DFT results

* L12 PtCu3: r2SCAN+rVV10 formation energy from the elements -0.2 eV/atom [lab value: formation enthalpy -43.2 kJ/mol]
* CoFeF6 (P-1): r2SCAN+U formation energy from the elements -2.4 eV/atom
* V2InN (R3m, rhombohedral): PET-OMAD-S (machine-learned potential) formation energy from the elements -0.7 eV/atom
* Ti4NbNi4P4 (I4/m): r2SCAN formation energy from the elements -1.1 eV/atom